Calculations on n-type conduction in Zn3Ta2O8 (space group C2/c) with HSE06+SOC yield a peak thermoelectric power factor per relaxation time at room temperature of 5.5 ×10¹⁰ W/(m K² s), a peak thermoelectric power factor per relaxation time at 600 K of 14 ×10¹⁰ W/(m K² s) and a peak thermoelectric power factor per relaxation time at 900 K of 20 ×10¹⁰ W/(m K² s). Calculations on 15R-SiC (+1.6% uniaxial strain along [11-20], other dimensions held) with Tersoff (force field) yield a wavenumber of the lowest-lying optical phonon at the Brillouin zone centre (negative if imaginary) of 175.4 cm^-1. With r2SCAN+rVV10 shifted to the HSE06 gap, we obtain for NaLi2VSe4 (space group I-42m) a calculated absorption threshold measured from the band-gap energy of 0.28 eV, a direct absorption onset at α = 10 μm⁻¹ of 2.27 eV, a 589 nm absorption coefficient due to k-conserving transitions of 0.00 per μm and a η_max of an ideal 0.5 μm thick solar cell (direct transitions only) of 16.1 %. With HSE06, we obtain for BaSiP2 (space group I-42d) a calculated minimum direct band gap of 1.41 eV and a calculated band gap with SOC of 1.41 eV. Calculations on BaCaSn (space group Pnma) (temperature: 300, bands: hse06, carriers: electrons, doping: 19) with AMSET without the carriers' screening of phonons (r2SCAN's bands fitted to HSE06's, with spin-orbit coupling) yield a thermoelectric power from AMSET for 10¹⁹ electrons/cm³ at room temperature of -188 μV K⁻¹, a (S²σ)_max (n-type, T = 300 K, AMSET) of 5.4 μW/(cm K²), an AMSET power factor at room temperature and optimal electron doping along the most favourable axis of 11.2 μW/(cm K²), a ratio of the maximum n-type power factor along the best axis to the worst-axis power factor at the same carrier concentration (AMSET, 300 K) of 5.1 and a peak n-type ZT at room temperature with an assumed lattice thermal conductivity of 0.14. Calculations on BaTaO2N (space group P4/mmm) with r²SCAN yield a heat of formation of -2.58 eV per atom. With r²SCAN, we obtain for Pt4B (space group Ccce) a worst-axis resistivity scaling figure of merit ρ_0 × λ of 10.7 ×10⁻¹⁶ Ω m². Calculations on a (010) slab of CaMg15Ta8N24 (space group P1) with r²SCAN yield an E_surf of 1.22 J/m2. With r²SCAN, we obtain for Na6VO5Br (space group F-43m) a V 3d orbital occupancy per atom of 3.0, a V 3d-band center vs. VBM (occupied states) of -4.00 eV, an O 2p orbital occupancy per atom of 5.1, an O 2p-band center vs. VBM (occupied states) of -2.33 eV, a Br 4p orbital occupancy per atom of 5.7 and a Br 4p-band center vs. VBM (occupied states) of -2.33 eV. With optB86b-vdW, we obtain for L21 Ni2NbGa an a of 5.950 angstrom. Experimentally, Ni2NbGa (Fm-3m) has a = 5.956 Å (experimental value quoted from Waki et al.). Calculations on fcc Al(100) on top of rhombohedral B(11-20) with r2SCAN+rVV10 with HSE06 band edges (remark: this method failed a lab check: a barrier's change between two metals on one substrate) yield an n-type SBH of 1.49 eV and a p-type SBH of 0.564 eV. With AMSET without the carriers' screening of phonons (r2SCAN's bands fitted to HSE06's, with spin-orbit coupling), we obtain for NaSrHgBi (space group P4_2/mmc) a Fröhlich scattering fraction for holes in the impurity-free crystal at room temperature of 98 %. With r2SCAN+rVV10, we obtain for 2H-MoSeS (space group P6_3mc) a B/G of 1.45, a speed of sound (longitudinal) of 4.20 km s⁻¹, a transverse wave speed c_T of 2.52 km s⁻¹, an average elastic wave velocity v_m of 2.78 km s⁻¹, a Debye temperature θ_D of 309 K and a κ_min of 0.71 W m-1 K-1. Calculations on WF5 (space group C2/c) with rVV10 yield a volume per atom of 13.9 Å³/atom. Calculations on LaScNi2Al2 (space group P-3m1) with SCAN yield a D(E) averaged from about 0.2 eV below to about 0.2 eV above E_F of 0.839 states/eV per atom. With r2SCAN+rVV10, we obtain for Ibam V6Si5(110) on P63/mmc Ru(0001) a work of separation per unit area of 5.18 J/m2, a minimum atom–atom distance between film and substrate of 2.24 angstrom and a contact potential difference Φ(V6Si5) − Φ(Ru) of -0.279 eV. With r2SCAN and r2SCAN+rVV10, we obtain for Li2C6H4O8S2·2H2O (space group P-1) a maximum polar-mode LO frequency ω_LO of 3567 cm^-1. With r²SCAN, we obtain for Zr5CdPb3 (space group P6_3/mcm) a CIE 1976 lightness of 74, a CIELAB a* of 1, a b* of 3 and a C* (CIELAB color) of 4. With r2SCAN+rVV10, we obtain for ordered AgInSe1.5S0.5 (space group C2) a vibrational Helmholtz free energy at 50 K of 23 meV atom⁻¹, a vibrational Helmholtz free energy at 100 K of 16 meV atom⁻¹, a vibrational Helmholtz free energy at 200 K of -12 meV atom⁻¹, a vibrational Helmholtz free energy at 298 K of -51 meV atom⁻¹, a vibrational Helmholtz free energy at 600 K of -215 meV atom⁻¹ and a vibrational Helmholtz free energy at 1000 K of -491 meV atom⁻¹. Calculations on Ca2Pd3Si (space group R-3m) with WC yield a heat of formation of -0.86 eV per atom. Calculations on R-3m Ba3V2O8(01-15) on I-42d CuInSe2(103) with r2SCAN+rVV10 yield a work of separation per unit area of 0.891 J/m2, a minimum atom–atom distance between film and substrate of 2.18 angstrom and a dipole-induced potential shift at the interface of -1.71 eV. Calculations on CaZrWO6 (space group P-31c) with r²SCAN yield a hull distance of 109 meV atom⁻¹, a cohesive energy of 6.70 eV per atom, a calculated density of 5.64 g cm⁻³ and a spin-orbit-corrected formation energy per atom of -3.050 eV per atom. With r2SCAN shifted to the HSE06 gap, we obtain for Mg30AlSnO32 (space group P4/mmm) a refractive index n (λ → ∞) of 1.81, an electronic dielectric constant of 3.26, a refractive index at 589 nm of 1.84 and an optical birefringence (λ → ∞) of 0.007. Calculations on a 2D slab of MgSc2Br6 (space group C2/m) (2 layers) with rVV10 yield a cleavage energy of 0.29 J/m2. Calculations on Cr3IrN (space group Pm-3m) with r²SCAN yield a volume per atom of 11.7 Å³/atom. With r²SCAN, we obtain for CeIrSi3 (space group I4mm) (remark: metallic, and in good metals electrons carry most of the heat) a B/G of 1.82, a speed of sound (longitudinal) of 5.34 km s⁻¹, a transverse wave speed c_T of 3.01 km s⁻¹, an average elastic wave velocity v_m of 3.35 km s⁻¹, a Debye temperature θ_D of 383 K and a κ_min of 0.93 W m-1 K-1. Calculations on Rb3KZn2F9 (space group P-3m1) with HSE06 yield a calculated bandgap E_g for a single spin orientation of 7.76 eV. With HSE06, we obtain for Ag2MgF5 (space group Pbcn) a max abs(m) in Ag atomic spheres of 0.32 μ_B and a max abs(m) in F atomic spheres of 0.14 μ_B. With r²SCAN, we obtain for Pt3In (space group I4/mmm) a mean Pt Bader volume of 17.4 Å3 and a mean In Bader volume of 12.9 Å3. With PBE0-1/3, we obtain for Cd5ZnSSe5 (space group P3m1) (-1% biaxial strain in the (0001) plane) a calculated lowest direct band-gap energy E_dir of 2.772 eV. With r²SCAN, we obtain for Sr3NbO6 (space group P2_1/c) a slope of ln(magnetic moment) vs. ln(volume) of 0.23 and a bulk modulus under hydrostatic loading of 105 GPa. With HSE06, we obtain for a (001) slab of pyrite-type GeN2 (4.7 Å film) a surface ionization energy of 5.65 eV.